DFT results

tetragonal rutile tin dioxide, at 3 GPa
functional: PBEsol on HSE06 bands with spin–orbit coupling
electron mobility at 300 K (mean over directions): 324.4 cm²/(V s)
electron mobility at 300 K (in the basal plane): 275.2 cm²/(V s)
electron mobility at 300 K (along c): 422.8 cm²/(V s)
lab value: SnO2 (P42/mnm) at ambient pressure: electron mobility 260 cm²/(V s) (approximate), electron mobility 240 cm²/(V s) (single crystal, 295 K, Hall mobility, Hall effect); SnO2 (rutile, P42/mnm): electron mobility 240 cm²/(V s) (highest reported, undoped)

zincblende beryllium sulfide, at 9 GPa
functional: r2SCAN+D3(BJ)
mean electron effective mass: 0.35 electron masses

rocksalt yttrium nitride
functional: r2SCAN+rVV10
hole mass in the heaviest direction: 0.50 mₑ
holes' distance to the next band at their edge: 0.00 eV
electrons' least distance to the next band, among the states near their edge: 5.00 eV
holes' least distance to the next band, among the states near their edge: 0.00 eV
limited density-of-states mass of the electrons: 0.63 mₑ

bcc tungsten, (001) plane strained biaxially by -3%, remaining dimensions unchanged
functional: DFT-PBE
density of states within about 0.2 eV of the Fermi level: 0.450 states/eV per atom
mean Fermi velocity: 8.554 10⁵ m/s
energy relative to the unstrained cell: 73.41 meV/atom
mean in-plane stress, positive in tension: -25.16 GPa
Drude plasma energy (mean over directions): 8.511 eV
Drude plasma energy (in the basal plane): 8.567 eV
lab value: unstrained W (Im-3m): plasma energy 6.41 eV (Drude fit by eye to infrared optical constants), plasma energy 6.2 eV (295 K, Drude fit)

InGaSe2, sheet, two layers, turned 180°, Se over a hollow
functional: PBE+D3(BJ)
binding energy of the two layers: 0.297 J/m²

Ta7V2O9 (tantalum vanadium oxide) in P2/m, monoclinic
functional: DFT-PBE
largest atomic moment: 0.84 μB
magnetisation: 0.00 T
size of the spin polarisation at Fermi level: 0.0 %
lead of parallel spins over the best other order: -7 meV per magnetic atom

(11-20) intermetallic RuIr surface in R-3m, rhombohedral, 6.7-Å-thick slab
functional: DFT (LDA)
calculated band gap: 0.00 eV

SrAl2Si2 (strontium aluminum silicide) in P-3m1, trigonal
functional: DFT-PBEsol
remark: doubtful
resistivity from phonons at 300 K (in the basal plane): 42.88 μΩ cm
resistivity from phonons at 300 K (along c): 111.5 μΩ cm
electron-phonon coupling constant λ: 0.215
electrons' mean free path at 300 K: 13.23 nm

demicheleite-(I) (bismuth sulfoiodide)
functional: rev-vdW-DF2
density: 6.61 g/cm³
energy above competing phases: -17 meV/atom
lab value: density 6.6 g/cm³ (paraelectric phase I)

stangersite (SnGeS3)
functional: DFT-PBE
volume: 27.9 Å³ per atom
lab value: volume 24.47 Å³/atom (diffraction)

BePO3F in P222_1, orthorhombic
functional: DFT-HSE06
calculated band gap: 8.52 eV

Cd9Te8Cl2 in C2, monoclinic
functional: r2SCAN+rVV10
density: 5.38 g/cm³
energy above competing phases: 52 meV/atom
cohesive energy: 2.43 eV/atom